DFT-r2SCAN gives YBi₂O₄Se (No. 123) a D(EF) of 0.20 per eV per atom. r²SCAN+D3(BJ) gives VZr₂S₃Se₃ (No. 146) a R(589 nm) of 37.47 %, a refractive index n (λ = 589 nm) of 3.436, a k at 589 nm of 1.518, a refractive index n (λ = 193 nm) of 1.718 and a k at 193 nm of 1.903. r²SCAN+rVV10 with HSE06 band edges predicts that an I atom occupying a Se lattice site in InSe₃ (indium selenide) (No. 1) (1a site, fractional coordinates 0.56, 0.9, 0.86, growth limit where the defect forms most readily) has an energy of formation for net charge +1 with the electron chemical potential at the VBM of 1.03 eV, an energy of formation for net charge 0 with the electron chemical potential at the VBM of 2.12 eV and an energy of formation for net charge -1 with the electron chemical potential at the VBM of 2.84 eV. r²SCAN + SOC gives ScSiTe₃ (No. 162) (remark: The undoped crystal's own electrons and holes change the coefficient by 10 μV/K or more up to 10¹⁸ per cm³ at 600 K and up to 10¹⁹ at 900 K, and the second set's often at heavier doping and lower temperature too. Those values hang on the gap, and on giving electrons and holes the same relaxation time. r2SCAN usually makes a gap too narrow. HSE06 gives these bands a gap of 0.97 eV) a thermoelectric power of the undoped crystal parallel to the a axis at 300 K of 241 μV/K, a thermoelectric power of the undoped crystal parallel to the a axis at 600 K of 84 μV/K, a thermoelectric power of the undoped crystal parallel to the a axis at 900 K of 29 μV/K, a Seebeck coefficient Sc of the undoped material at 300 K of 525 μV/K, a Seebeck coefficient Sc of the undoped material at 600 K of 605 μV/K and a Seebeck coefficient Sc of the undoped material at 900 K of 522 μV/K. GFN1-xTB (tight binding) gives Pb₃CdSe₂Te₂ (No. 166) (-1.5% isotropic strain within the (112̄0) plane) an E_strain of 3.882 meV/atom and a direction-averaged in-plane stress σip (positive for tension) of -1.520 GPa. r²SCAN+rVV10 with HSE06 band edges gives ZnAl₂S₄ (110) [Fd3̄m] deposited on Ge (110) [Fd3̄m] a valence band lineup (film measured from the substrate) of -1.51 eV and a conduction band lineup (film measured from the substrate) of 1.23 eV. DFT-r2SCAN gives HoRh2 (Fd-3m) a D(EF) of 0.48 per eV per atom. DFT-r2SCAN gives BaGa₂(P₂O₇)₂ (No. 2) a formation energy relative to the convex hull of 0.0 meV/atom, an energy of cohesion of 5.42 eV per atom and a mass density of 3.78 g/cm³. HSEsol predicts that NaLa₂RuO₆ (sodium lanthanum ruthenium oxide) (No. 12) (remark: not the ground state) has a hole effective mass (harmonic mean over directions) of 2.044 m0, a Hill shear modulus of 37.14 GPa, a Young's modulus E in the Hill approximation of 100.1 GPa, a maximum local spin moment of 1.813 μB, a VRH Poisson's ratio of 0.348 and a polycrystalline longitudinal sound velocity of 4.968 km s⁻¹. Experiment gives NaLa2RuO6 (monoclinic double perovskite, P21/c) an ordered moment of 1.87 μB (for Ru, 4 K, neutron powder diffraction). DFT-r2SCAN gives Sr4Al6O12S (I-43m) (remark: signs depend on the cell's orientation) an ionic contribution to the clamped EO tensor element r41 of 0.87 pm/V. DFT-HSE06 gives LuLiSTe (No. 166) a computed minimum direct band gap of 3.507 eV. r²SCAN+rVV10 predicts that Ir (111)/rutile-type TiO₂ (101) has an interlayer distance at the interface of 1.75 Å.